Compound; Symmetry; System; Functional; Thermodynamic driving force for aqueous decomposition at pH 7 and a potential of 1.23 V [eV per atom]; Dissolved plus gaseous atom fraction on an O- and H-free basis (pH = 7, E = 1.23 V) [%]; Volume ratio of oxygen-containing solid products to the parent phase at pH 7 and 1.23 V
hafnium tin carbide MAX phase; -; pH: 7; a Pourbaix diagram (r2SCAN, with tabulated energies of ions and oxides); 7.24; 25; 1.5
CdP4Si2Zn; #82; pH: 7; a Pourbaix diagram (r2SCAN, with tabulated energies of ions and oxides); 7.08; 100; 0.0